Simulation summary

Q: What does r²SCAN give for Ca2MnAs2 (Ibam)?
A: The average volume per atom is 24.0 A^3/atom.

As measured, MoSi2 (I4/mmm) has a volume of 13.42 Å³/atom (diffraction).
Q: What does HSE give for alpha-molybdenum disilicide (I4/mmm, tetragonal)?
A: The average volume per atom is 13.2 A^3/atom.

Q: What does r²SCAN give for Y₂Fe₉Al₈ (R3̄m, rhombohedral)?
A: The average volume per atom is 14.6 A^3/atom.

Q: What does GGA-PBEsol give for Rb₂Li₂MgZnSe₄ (C222, orthorhombic)?
A: The average volume per atom is 24.6 A^3/atom.

In experiments on CClN (Pmmn) at ambient pressure, the volume is 21.63 Å³/atom (diffraction).
Task: estimate the rVV10 result for CClN (Pmmn, orthorhombic) (pressurized to 1.5 GPa).
Answer: average volume per atom 17.2 A^3/atom

In experiments on unstrained RuO2 (P42/mnm), the volume is 10.45 Å³/atom (diffraction).
Task: estimate the r²SCAN result for ruthenium dioxide (RuO₂) (C2/m, monoclinic) (+1% equibiaxial strain in (001)).
Answer: average volume per atom 11.2 A^3/atom

Q: What does r²SCAN give for La₆In₂Ge (P6̄2m, hexagonal)?
A: The average volume per atom is 33.3 A^3/atom.

Task: estimate the HSE result for Cu₃TaTeS₃ (R3m, rhombohedral).
Answer: average volume per atom 22.9 A^3/atom